First-principles data

- Sr2OI2 in Ibam: r2SCAN lattice constant a 7.549 Å, lattice constant b 13.09 Å, lattice constant c 6.510 Å, density 4.595 g/cm³, mean distance to the nearest neighbour 2.793 Å, shortest distance from O to its first shell of neighbours 2.379 Å; vs measured: a = 7.412 Å (X-ray diffraction, on the paper's own axes)
- FePt8 in I4/mmm: r2SCAN nearest neighbours (Pt–Pt) 2.70 Å, nearest neighbours (Fe–Pt) 2.73 Å